DFT (r2SCAN) run on Li4NiSn in P6/mmm finished: energy of formation = -0.21 eV per atom
DFT-PBEsol run on D022 NbAl₃ finished: lowest optical phonon at the zone centre (negative if imaginary) = 173.8 cm⁻¹
hybrid DFT (HSE06) run on NaTa(BO3)2 in P-3 finished: calculated least direct gap = 4.64 eV, density = 3.92 g/cm³, energy above competing phases = 56 meV/atom
DFT (r2SCAN) run on Ca3Al6(BO3)8 in R32 finished: calculated least direct gap = 5.22 eV
DFT (r2SCAN) run on Cs₄CuO₄ in P1̄ (remark: the magnetic order is undecided) finished: net moment = 0.33 μB per atom
DFT-PBEsol run on Li₂BiSe₂Br in R3m finished: mean linear thermal expansion at 300 K in the full quasi-harmonic approximation by PBEsol = 21.0 10⁻⁶/K, share of the other modes' expansion at 300 K that stiffening modes cancel, by PBEsol = 6 %, adiabatic warming under pressure at 300 K by PBEsol = 10.9 K/GPa
r2SCAN+rVV10 run on Au₂SiS₄ in C2/m finished: volume = 23.3 Å³ per atom
r2SCAN+U run on CoV2O4 in I41/amd finished: volume = 10.7 Å³ per atom
hybrid DFT (HSE06) run on SrHgSiSe₄ in Ama2 finished: calculated band gap = 2.34 eV
PBEsol+DMFT at 600 K with U = 7 eV, paramagnetic run on Cs2VBr6 in I4/mmm, u: 7.0, double counting: following, kelvin: 600 finished: paramagnet's gap by DMFT = 0.0 eV, paramagnet's largest lasting local moment along one axis by DMFT = 1.1 μB, largest instantaneous local moment along one axis by DMFT = 1.75 μB
DFT-PBE run on Ta₂CN₂ in Cmcm finished: energy of formation = -0.44 eV per atom
hybrid DFT (HSE06) run on AgAlTe₂ in P4̄m2 finished: calculated band gap = 1.48 eV [measured: AgAlTe2 (I-42d): band gap 2.3 eV]
DFT (r2SCAN) run on alpha-GeTe in R3m finished: volume = 27.9 Å³ per atom [measured: GeTe (Fm-3m): volume 27.27 Å³/atom (diffraction)]
DFT-PBE run on Pd₅AlI₂ in I4/mmm finished: volume = 22.3 Å³ per atom [measured: volume 20.07 Å³/atom (diffraction)]
r2SCAN+U run on NaFeMo₂O₈ in C2/m finished: energy of formation = -1.95 eV per atom
PBEsol+D3(BJ)+SOC run on B1 CaTe, at p = 4 GPa finished: volume = 27.6 Å³ per atom [measured: CaTe (Fm-3m) at ambient pressure: volume 31.93 Å³/atom (diffraction)]
DFT (r2SCAN) run on Li3Ba4PdP2 in R3m finished: density = 3.99 g/cm³, energy above competing phases = 38 meV/atom, cohesive energy = 3.14 eV/atom, states at Fermi level = 0.18 per eV per atom
r2SCAN+rVV10 run on BaReO₃Cl₃ in Cc finished: calculated least direct gap = 2.86 eV
DFT (r2SCAN) run on In4Ga2Bi3 in R-3m finished: volume = 27.0 Å³ per atom
DFT (r2SCAN) run on LiBe₂GaS₄ in I4̄ finished: density = 2.77 g/cm³, energy above competing phases = 35 meV/atom, cohesive energy = 4.15 eV/atom
DFT (r2SCAN) run on EuNiIr in P4122 finished: energy of formation = -0.43 eV per atom
r2SCAN+rVV10 run on KSnBi in P6₃mc finished: net moment = 0.00 μB per atom
hybrid DFT (HSE06) run on AgPbTeI in P3m1 finished: calculated band gap = 1.61 eV
r2SCAN+rVV10 run on Ag2Mn3Te4 in I-42m finished: largest atomic moment = 4.30 μB, magnetisation = 0.00 T, lead of parallel spins over the best other order = -210.8 meV per magnetic atom
PBE+D3(BJ) run on Au₂BrI in Amm2, ε_biax = +2% in the (010) plane, all other strains zero finished: mean distance to the nearest neighbour = 2.635 Å, shortest distance from I to its first shell of neighbours = 2.692 Å, longest distance from I to its first shell of neighbours = 2.692 Å
SCAN run on SiGe in P3̄m1, biaxially strained by +1% in the (0001) plane finished: energy relative to the unstrained cell = 2.907 meV/atom, mean in-plane stress, positive in tension = 2.117 GPa
DFT (r2SCAN) run on Re₃Os in Pm3̄n finished: lowest optical phonon at the zone centre (negative if imaginary) = 61.21 cm⁻¹
DFT (r2SCAN) run on Li₂CaGeO₄ in I4̄2m, biaxially strained by +3% in the (001) plane finished: calculated band gap = 4.80 eV
at 0 K, r2SCAN run on kalsilite (KAlSiO₄) in P6₃ finished: largest clamped Pockels coefficient r = 0.88 pm/V, largest clamped n³r over the permittivity along the field = 0.49 pm/V, clamped n³r in the best direction = 3.2 pm/V
rev-vdW-DF2 run on Mg3PbSe4 in P-43m, on the lattice of Mg3HgSe4 finished: mean electron mass = 1.25 electron masses
DFT (r2SCAN) run on CaCrO₄ in I4₁/amd finished: static permittivity = 8.0
DFT (LDA) run on WRe₃AlB₄ in Imm2 finished: depth of absorption at 30.4 nm by TDDFT = 33.6 nm, depth of absorption at 58.4 nm by TDDFT = 6.0 nm, reflectance at 30.4 nm by TDDFT = 0.42 %, reflectance at 58.4 nm by TDDFT = 37.4 %